Simulation summary

[r²SCAN] Ni2Pt2Cu3 (space group C2/m): volume = 12.4 Å³ per atom
[r²SCAN] Zn2GeSe4 (space group I-42m, #121), at a temperature of 300 K: frequency below which heat is carried in 100 nm grains (50%) = 47 cm-1, frequency below which heat is carried in 100 nm grains (90%) = 87 cm-1
[r²SCAN] Ce4TiO4S4 (space group C2/m, #12): energy of formation = -2.99 eV per atom
[HSE06 with spin–orbit coupling] MgCd3Te4 (space group Amm2, #38): undoped Seebeck coefficient (900 K) = -592 μV/K
[PBEsol+D3(BJ)] SrZnO2 (space group R-3m, #166), -1.2% isotropic strain within the (0001) plane: energy relative to the unstrained cell = 1.753 meV/atom, mean in-plane stress, positive in tension = -1.157 GPa
[r²SCAN] Ca4As2S (space group I-42d): electron density of states mass = 3.7 m_e, effective density of conduction states at 300 K = 1.8e+20 per cm³, distance to the next conduction band = 0.00 eV, hole mass = 0.62 m_e, hole density of states mass = 1.1 m_e, effective density of valence states at 300 K = 2.8e+19 per cm³
[r²SCAN] CsCeF5 (space group P2_1/c, #14): mean Bader charge (Cs) = 0.94 e, mean Bader charge (Ce) = 2.68 e, mean Bader charge (F) = -0.72 e
[r2SCAN+U] Li2Ni5MnO8 (space group Immm, #71): largest atomic moment = 2.69 μB, magnetisation = 0.08 T, lead of parallel spins over the best other order = -85 meV per magnetic atom
[MS2] Hf2N2S (space group P-3m1, #164), at 2 GPa: volume = 13.8 Å³ per atom
[r²SCAN] ScPd5S (space group P4/mmm, #123): width of hyperbolic range = 0.00 eV, mean interband ε2 from 800 to 2500 nm = 26
[r2SCAN+rVV10 with HSE06 band edges] film of NiSi (011) on Cu2HgSiS4 (010), coincidence cell 2 (remark: this method failed a lab check: a barrier's change between two metals on one substrate): electron barrier = 0.386 eV, hole barrier = 1.25 eV
[PET-MAD-S 1.6 (machine-learned potential)] Ba2AgZn3In4 (space group P-4m2, #115), neutral interstitial hydrogen atom (H_i), 30-atom simulation cell, with respect to the elemental phases: defect formation energy = -0.01 eV
[r²SCAN] Mo4ZnGeC2 (space group P-6m2): reflectance (450 nm) = 51 %, reflectance (550 nm) = 52 %, reflectance (633 nm) = 54 %, reflectance (650 nm) = 55 %
[r2SCAN+U] BaV4O9 (space group P2/c, #13): hole mass (along c) = 2.2 m_e, hole mass (along b) = 2.6 m_e
[r²SCAN] LuTh3C4 (space group Cm, #8) (remark: the magnetic order is undecided): largest atomic moment = 0.03 μB, magnetisation = 0.03 T, size of the spin polarisation at Fermi level = 36 %
[r2SCAN+SOC] Hf2Pb (space group I4/mcm, #140): volume = 22.9 Å³ per atom
[rVV10] CoC2N2SeS (space group Cm, #8) (remark: doubtful): volume = 16.1 Å³ per atom
[r²SCAN] Au5Al2Sn2 (space group P-1, #2): absorption of a small sphere in water (400 to 700 nm) = 14 μm²/μm³, absorption of a small sphere in water (700 to 1350 nm) = 3.1 μm²/μm³
[r²SCAN] α-Al2O3(0001) surface (space group R-3c, #167), Al-terminated, with 3 O beneath: surface energy = 1.88 J/m² [experiment: Al2O3 (R-3c): mean surface energy 1 J/m² (from equilibrium with liquid nickel, sessile drop)]
[r2SCAN+U] CaFe2Si4O12 (space group C2, #5), at a temperature of 300 K: frequency below which heat is carried in 100 nm grains (50%) = 94 cm-1, frequency below which heat is carried in 100 nm grains (90%) = 285 cm-1
[r2SCAN+rVV10 shifted to the HSE06 gap] NaAlI4 (space group Pnma): onset of direct absorption at 1 per μm = 4.59 eV, calculated onset above band gap = 0.10 eV, onset of direct absorption at 10 per μm = 5.04 eV, direct absorption at 589 nm = 0.00 per μm, efficiency of an ideal solar cell 0.5 μm thick by direct absorption = 0.0 %
[r²SCAN] CrMn2SnN (space group P4/mmm): field gradient Vzz (Cr) = -3.75 ×10²¹ V/m², field gradient's asymmetry (Cr) = 0.00, quadrupole coupling size (Cr) = 13.6 MHz, highest NQR line (Cr) = 6.81 MHz, field gradient Vzz (Mn) = -6.15 ×10²¹ V/m², field gradient's asymmetry (Mn) = 0.35
[HSE] CaTcO4 (space group I4_1/a, #88): sizes of the largest moments within atomic spheres (Tc) = 0.43 μB
[r²SCAN] Cu2ZnSnS4 (space group Pmn21): energy of formation = -0.57 eV per atom [experiment: Cu2ZnSnS4 (I-4): formation enthalpy -468 kJ/mol (at 298 K, by reaction calorimetry from simple sulphides)]